Compound  Space group  System  Method  Remark  Result  measured
tetragonal AgLa2LiO2S2  P-4m2, no. 115  -  HSE06  -  calculated direct band gap 3.33 eV; calculated electronic band gap Eg with SOC included 3.32 eV  -
orthorhombic AlNa2KP2  Ibam, no. 72  -  HSE06  -  calculated E_gap 1.81 eV  -
orthorhombic Ce2RbS4  Pnma, no. 62  -  r2SCAN+rVV10  -  E_f -2.10 eV/atom  -
3R-molybdenum disulfide  -  -  r2SCAN+D4  -  incompressibility 55 GPa  bulk modulus = 49 GPa (3-layer polytype, powder, 300 K, synchrotron X-ray diffraction)
(NH4)2CrF5·6H2O  P-3c1  -  r2SCAN+U+rVV10  -  volume 7.8 Å^3/atom  -
NiSi on In2AsP(110)  -  -  r2SCAN with HSE06 band edges  this method failed a lab check: a barrier's change between two contacts on one III–V crystal; this method failed a lab check: a barrier's change between two nitrides or other such compounds on Si or Ge  n-SBH -0.13 eV; p-SBH 0.88 eV  -
(01-12) rhombohedral Sn3Co2Te3 surface  R-3, no. 148  outermost layer Te, subsurface Sn3Te2, from the bulk band edges  HSE06  -  E_vac − E_VBM 4.86 eV  -
hexagonal Pd8CaBaB2  P6/mmm, no. 191  -  r2SCAN  -  density of states at the Fermi level 0.31 per eV per atom  -
wurtzite indium arsenide  -  native In interstitial, in the growth that favours it most  r2SCAN+rVV10 with HSE06 band edges  further charges may be stable  defect formation energy at mid-gap 1.43 eV  -
orthorhombic RuZrAs  Pnma, no. 62  -  r2SCAN  -  EFG Vzz (Zr) -5.15 ×10²¹ V/m²; Zr quadrupolar asymmetry parameter ηQ 0.26; magnitude of e²qQ/h at the Zr site 21.9 MHz; highest zero-field quadrupole resonance frequency of the Zr nuclei 6.49 MHz; EFG Vzz (Ru) 3.91 ×10²¹ V/m²; Ru quadrupolar asymmetry parameter ηQ 0.19  -
monoclinic ZrCaRb2Se4  P2/m, no. 10  -  r2SCAN+rVV10  -  calculated E_gap 1.07 eV  -
(100) tetragonal ZnAcAsO surface  P4/nmm, no. 129  8.3 Å film  HSEsol  -  calculated E_gap 1.70 eV  -
tetragonal Ti5GeSb2  I4/mcm, no. 140  -  r2SCAN  -  distance between nearest germanium atoms 2.59 Å; distance between nearest titanium atoms 2.59 Å; shortest Ti–Ge bond length 2.69 Å; shortest Ti–Sb bond length 2.74 Å  -
tetragonal ZnPd5Se  P4/mmm, no. 123  -  r2SCAN  -  CIELAB lightness 83; CIE 1976 a* coordinate 1; colour coordinate b* 3; C* value in CIELAB color space 3  -
rhombohedral Bi3Rh2  R-3c, no. 167  -  r2SCAN  -  ε2 at 0.5 eV excluding the intraband (Drude) term 96; ε2 at 0.75 eV excluding the intraband (Drude) term 59; ε2 at 1 eV excluding the intraband (Drude) term 41; ε2 at 1.25 eV excluding the intraband (Drude) term 40; ε2 at 1.5 eV excluding the intraband (Drude) term 30; ε2 at 2 eV excluding the intraband (Drude) term 21  -
LiCeSn2  Cmcm  -  r2SCAN  -  shortest Li–Sn bond length 2.53 Å; shortest Ce–Sn bond length 3.45 Å  -